Calculated properties

Q: What does DFT-r2SCAN give for V₄W₂Al₃ (space group P-1)?
A: The mean Bader basin volume (V) is 12.7 Å³, the mean Bader basin volume (W) is 20.7 Å³ and the mean Bader basin volume (Al) is 12.7 Å³.

Q: What does DFT-r2SCAN give for Ba₃Rh₂O₉ (space group R-3c)?
A: The nearest neighbours (Rh–O) is 1.84 Å and the nearest neighbours (Ba–O) is 2.84 Å.

Task: estimate the DFT-r2SCAN result for MgAuZn4 (space group F-43m).
Answer: shear modulus 26.3 GPa, Young's modulus 72.5 GPa, Poisson ratio 0.38, density 8.79 g/cm³, hydrostatic bulk modulus 98.1 GPa and universal anisotropy index 2.0

Task: estimate the DFT-r2SCAN result for Fe₃SnSi (space group P-6m2).
Answer: density 7.20 g/cm³, energy above competing phases 166 meV/atom, cohesive energy 4.39 eV/atom and states at Fermi level 0.49 per eV per atom

Task: estimate the r2SCAN+rVV10 result for amorphous Ga₀.₄In₀.₃₁Hf₀.₂₉O₁.₆₅ (remark: a learned potential made the glass; this method failed its lab check; its conductivities tend to be low).
Answer: Allen-Feldman thermal conductivity at 300 K 0.787 W/(m K) and thermal diffusivity at 300 K 0.314 mm²/s

Task: estimate the DFT-r2SCAN result for tungsten(VI) oxide (space group P6₃cm).
Answer: energy above hull 11 meV/atom, cohesive energy 6.42 eV/atom, density 6.37 g/cm³ and formation energy with spin-orbit coupling -2.287 eV/atom
In experiments on WO3 (P21/c), the cohesive energy is 2439.8 kJ/mol (standard enthalpy of atomisation at 298 K) and the density is 7.16 g/cm³ (crystalline, approximate). In experiments on WO3 (monoclinic, P21/c), the formation enthalpy is -842.7 kJ/mol (298 K).

Q: What does DFT-r2SCAN give for sanguite (potassium copper trichloride) (remark: without LO-TO splitting)?
A: The highest zone-center phonon frequency is 312 cm-1.

Task: estimate the r2SCAN + SOC result for CsNaZrCl₆ (space group P-31c).
Answer: valence spin splitting 0.00 meV, valence spin splitting coefficient α 0.00 eV Å, conduction spin splitting 0.00 meV and conduction spin splitting coefficient α 0.00 eV Å

Task: estimate the HSE12s result for EuCuSF (space group P4/nmm).
Answer: volume 17.0 Å³/atom
In experiments on it, the volume is 16.85 Å³/atom (diffraction).

Q: What does DFT-HSE06 give for S on the Ge site (S_Ge) in SnGeS₃ (space group P2₁/c)?
A: The transition level above valence band (+2/0) is 0.64 eV, the transition level below conduction band (+2/0) is 1.52 eV, the transition level above valence band (0/-2) is 0.84 eV and the transition level below conduction band (0/-2) is 1.32 eV.

Task: estimate the DFT-r2SCAN result for the 119Sn Mössbauer spectrum of ordered BeSn₀.₅Ge₀.₅P₂ (space group I-4).
Answer: isomer shift against CaSnO3 or SnO2 (Sn) 1.62 mm/s, quadrupole splitting (Sn) 0.01 mm/s, field gradient Vzz (Sn) -0.147 ×10²¹ V/m² and field gradient's asymmetry (Sn) 0.00

Q: What does DFT-HSE06 give for Ac₄Cu₃AgO₄SeS₃ (space group Cm)?
A: The energy of mixing from Ac4Cu4O4SeS3 and Ac4Ag4O4SeS3 in the I4mm structure is 9.436 meV/atom.